Simulation summary

## fluorite-type CoSi2 in Fm-3m, at 5 GPa
PBE results
density of states within about 0.2 eV of the Fermi level: 0.339 states/eV per atom
mean Fermi velocity: 7.508 10⁵ m/s

## Pt-In compound Pt2In3 in P-3m1, No. 164
LDA results
density of states within about 0.2 eV of the Fermi level: 0.234 states/eV per atom

## TiRu2Al in P4/mmm
PBEsol results
density of states within about 0.2 eV of the Fermi level: 0.603 states/eV per atom
mean Fermi velocity: 4.254 10⁵ m/s
Drude plasma energy (mean over directions): 5.272 eV
Drude plasma energy (in the basal plane): 4.717 eV
Drude plasma energy (along c): 6.234 eV
resistivity times mean free path, ρλ (mean over directions): 9.478 10⁻¹⁶ Ω m²

## InGaTe2 (indium gallium telluride) in R-3m, No. 166, (11-20) slab, 6.4 Å thin film
PBEsol results
density of states within about 0.2 eV of the Fermi level: 0.313 states/eV per atom

## fcc titanium
PBEsol results
density of states within about 0.2 eV of the Fermi level: 1.635 states/eV per atom
mean Fermi velocity: 3.605 10⁵ m/s
Drude plasma energy (mean over directions): 6.023 eV
resistivity times mean free path, ρλ (mean over directions): 5.262 10⁻¹⁶ Ω m²
experiment: Ti (P63/mmc): plasma energy 2.52 eV (Drude fit by eye to infrared optical constants)

## Nb-Ru-Al compound NbRuAl2 in I-4m2, No. 119
PBE results
density of states within about 0.2 eV of the Fermi level: 0.535 states/eV per atom
mean Fermi velocity: 3.705 10⁵ m/s

## Mn2SbCl in P3m1, No. 156
r2SCAN+rVV10 results
remark: doubtful: the cell's symmetry or starting geometry may have kept it from a lower structure
density of states within about 0.2 eV of the Fermi level: 0.262 states/eV per atom
mean Fermi velocity: 2.969 10⁵ m/s
spin polarisation near the Fermi level: -36.14 %
largest spin moment on one atom: 4.485 μB

## L12 YIn3, external pressure of 4 GPa
PBEsol results
density of states within about 0.2 eV of the Fermi level: 0.442 states/eV per atom
Drude plasma energy (mean over directions): 6.514 eV
resistivity times mean free path, ρλ (mean over directions): 10.61 10⁻¹⁶ Ω m²